DFT results

With HSE06 hybrid DFT, we obtain for ordered LaSe1.75S0.25 (No. 1) a calculated E_gap of 0.55 eV. Calculations on germanium disulfide (No. 122) with HSE06 hybrid DFT yield a calculated E_gap of 3.73 eV. When GeS2 (amorphous) is measured, the optical gap is 3.07 eV. With TASK, we obtain for rock-salt cadmium selenide (+2.4% equibiaxial strain in (110), other strain components zero) a calculated E_gap of 0.49 eV. Experimentally, unstrained CdSe (hexagonal (α)) has a band gap of 1.7 eV (direct). With HISS, we obtain for TaSe2 (R-3m) (+2% biaxial strain in the (0001) plane) a calculated E_gap of 0.00 eV. Experimentally, unstrained TaSe2 (2H, P63/mmc) has a band gap of 0 eV (a metal, no gap). With HSE06 hybrid DFT, we obtain for Ba2Nd2Fe4O11 (Cmmm) (remark: 4f levels left out) a calculated E_gap of 3.35 eV. With AM05, we obtain for Ti5In3 (Cmmm) a calculated E_gap of 0.00 eV. Calculations on In2Ga5PSb6 (R3m) (at 1.5 GPa) with HSE06 hybrid DFT yield a calculated E_gap of 0.00 eV. Calculations on gamma-Ag2WO4 (Fd-3m) (on the r2SCAN structure) with CAM-B3LYP yield a calculated E_gap of 6.48 eV. Experiment gives Ag2WO4 (Fd-3m) a band gap of 3.21 eV (powder, diffuse reflectance). With HSE06 hybrid DFT, we obtain for Cd2GeO4 (I4/mmm) a calculated E_gap of 2.31 eV. Experiment gives Cd2GeO4 (Pnma) a band gap of 3.15 eV (powder, photoelectrolysis spectra). With HSE03, we obtain for B4N2PAs (No. 156) (remark: doubtful) a calculated E_gap of 0.21 eV. Calculations on Nb9WO25 (No. 85) with r2SCAN+U yield a calculated E_gap of 0.00 eV. With HSE06 hybrid DFT, we obtain for Fr4NpO5 (No. 79) a calculated E_gap of 3.56 eV. With HSE06 hybrid DFT, we obtain for K2BeH4 (No. 62) a calculated E_gap of 5.92 eV. With DFT (PBEsol), we obtain for TiPdGe (No. 189) (under uniaxial strain of +0.5% in the [11-20] direction) a calculated E_gap of 0.00 eV. Calculations on the Mn2AuC (11-20) surface (No. 166) (5.8-Å-thick slab) with WC yield a calculated E_gap of 0.00 eV. Calculations on Mn3PtTe8 (No. 166) with HSE06 hybrid DFT yield a calculated E_gap of 0.00 eV.